Calculated properties

Within r2SCAN+rVV10, trigonal Ga2AsTe (#164) is found to have a shear modulus μ of 24 GPa and an elastic modulus (E) of 59 GPa.
Within r2SCAN meta-GGA, Ni2Pt3Zn (P4/mmm) is found to have a shear modulus μ of 85.6 GPa, an elastic modulus (E) of 226 GPa, a Poisson ratio (ν) of 0.32, a calculated density of 15.8 g/cm3, an incompressibility K of 212 GPa and a universal anisotropy index (5G_V/GR + KV/KR − 6) of 0.60.
Within r2SCAN meta-GGA, orthorhombic Y2FeRh2Ir2B4 (#69) is found to have a shear modulus μ of 115 GPa, an elastic modulus (E) of 291 GPa, a Poisson ratio (ν) of 0.27, a calculated density of 10 g/cm3, an incompressibility K of 205 GPa and a universal anisotropy index (5G_V/GR + KV/KR − 6) of 0.26.
Within r2SCAN meta-GGA, tetragonal CaZrZn2 (#123) is found to have a shear modulus μ of 37.9 GPa, an elastic modulus (E) of 95.4 GPa, a Poisson ratio (ν) of 0.26, a calculated density of 5.20 g/cm3, an incompressibility K of 66.2 GPa and a universal anisotropy index (5G_V/GR + KV/KR − 6) of 0.91.
Nb2Pt3 (Immm) was studied in r2SCAN meta-GGA, where its shear modulus μ equals 109 GPa, its elastic modulus (E) equals 285 GPa, its Poisson ratio (ν) equals 0.31, its calculated density equals 16 g/cm3, its incompressibility K equals 251 GPa and its universal anisotropy index (5G_V/GR + KV/KR − 6) equals 0.74.
Within r2SCAN+rVV10, C14H4N2O8Pb2 (C2/c) is found to have a shear modulus μ of 8.0 GPa, an elastic modulus (E) of 21.7 GPa, a Poisson ratio (ν) of 0.36, a calculated density of 3.51 g/cm3, an incompressibility K of 24.2 GPa and a universal anisotropy index (5G_V/GR + KV/KR − 6) of 1.5.
Within r2SCAN meta-GGA, tetragonal MgRh2In (#123) is found to have a shear modulus μ of 79.5 GPa, an elastic modulus (E) of 204 GPa, a Poisson ratio (ν) of 0.28, a calculated density of 9.18 g/cm3, an incompressibility K of 154 GPa and a universal anisotropy index (5G_V/GR + KV/KR − 6) of 0.25.
Within r2SCAN meta-GGA, α-BiB3O6 (#5) is found to have a shear modulus μ of 31.7 GPa, an elastic modulus (E) of 79.0 GPa, a Poisson ratio (ν) of 0.25, a calculated density of 4.93 g/cm3, an incompressibility K of 28.6 GPa and a universal anisotropy index (5G_V/GR + KV/KR − 6) of 15. As measured, BiB3O6 (C2) has a density of 5.033 g/cm³ (α, single crystal) and a bulk modulus of 38 GPa (high-pressure powder XRD).
Within r2SCAN meta-GGA, Sr-hardystonite (Sr2ZnSi2O7) is found to have a shear modulus μ of 47 GPa and an elastic modulus (E) of 122 GPa.
Within r2SCAN+rVV10, rhombohedral YAg3Pd3O8 (#166) is found to have a shear modulus μ of 28 GPa and an elastic modulus (E) of 78 GPa.
trigonal SrScAu2Ga2 (#164) was studied in r2SCAN meta-GGA, where its shear modulus μ equals 39.3 GPa, its elastic modulus (E) equals 100 GPa, its Poisson ratio (ν) equals 0.28, its calculated density equals 8.52 g/cm3, its incompressibility K equals 71.0 GPa and its universal anisotropy index (5G_V/GR + KV/KR − 6) equals 0.79.
trigonal AlAsO4 (#152) was studied in r2SCAN meta-GGA, where its shear modulus μ equals 27 GPa and its elastic modulus (E) equals 64 GPa.
Within r2SCAN meta-GGA, ScMgZnIn (Pmmm) is found to have a shear modulus μ of 36.5 GPa, an elastic modulus (E) of 92.4 GPa, a Poisson ratio (ν) of 0.27, a calculated density of 5.18 g/cm3, an incompressibility K of 65.7 GPa and a universal anisotropy index (5G_V/GR + KV/KR − 6) of 3.7.
Within r2SCAN meta-GGA, cubic V6FeAl (#200) is found to have a shear modulus μ of 89.3 GPa, an elastic modulus (E) of 228 GPa, a Poisson ratio (ν) of 0.28, a calculated density of 6.17 g/cm3, an incompressibility K of 170 GPa and a universal anisotropy index (5G_V/GR + KV/KR − 6) of 0.23.
Within r2SCAN meta-GGA, monoclinic LiAg6Ni4O12 (#10) is found to have a shear modulus μ of 38 GPa and an elastic modulus (E) of 104 GPa.
Within r2SCAN meta-GGA, Rb2C2O4 (P21/c) is found to have a shear modulus μ of 11.3 GPa, an elastic modulus (E) of 29.6 GPa, a Poisson ratio (ν) of 0.31, a calculated density of 3.21 g/cm3, an incompressibility K of 25.9 GPa and a universal anisotropy index (5G_V/GR + KV/KR − 6) of 0.34.
rhombohedral BiSc3Ge12Se18 (#148) was studied in r2SCAN+rVV10, where its shear modulus μ equals 29 GPa and its elastic modulus (E) equals 71 GPa.
cubic ScZr3N4 (#221) was studied in r2SCAN meta-GGA, where its shear modulus μ equals 170 GPa, its elastic modulus (E) equals 418 GPa, its Poisson ratio (ν) equals 0.23, its calculated density equals 6.55 g/cm3, its incompressibility K equals 254 GPa and its universal anisotropy index (5G_V/GR + KV/KR − 6) equals 0.12.
Within DFT (PBEsol), tetragonal MgRuSn4 (#140) is found to have a shear modulus μ of 55 GPa and an elastic modulus (E) of 135 GPa.
tetragonal Sc4PdZn3 (#123) was studied in r2SCAN meta-GGA, where its shear modulus μ equals 47 GPa and its elastic modulus (E) equals 121 GPa.
orthorhombic LiBiCuSbS4 (#31) was studied in r2SCAN+D4, where its shear modulus μ equals 21 GPa and its elastic modulus (E) equals 54 GPa.
Within r2SCAN+rVV10, monoclinic C10H18N2O7 (#7) is found to have a shear modulus μ of 10.9 GPa, an elastic modulus (E) of 28.1 GPa, a Poisson ratio (ν) of 0.29, a calculated density of 1.65 g/cm3, an incompressibility K of 22.7 GPa and a universal anisotropy index (5G_V/GR + KV/KR − 6) of 0.38.
monoclinic La3Y2TaN6 (#12) was studied in r2SCAN meta-GGA, where its shear modulus μ equals 104 GPa, its elastic modulus (E) equals 258 GPa, its Poisson ratio (ν) equals 0.24, its calculated density equals 7.81 g/cm3, its incompressibility K equals 168 GPa and its universal anisotropy index (5G_V/GR + KV/KR − 6) equals 0.03.
Within r2SCAN meta-GGA, B2 NdMg is found to have a shear modulus μ of 23.4 GPa, an elastic modulus (E) of 58.4 GPa, a Poisson ratio (ν) of 0.25, a calculated density of 4.74 g/cm3, an incompressibility K of 38.7 GPa and a universal anisotropy index (5G_V/GR + KV/KR − 6) of 2.5.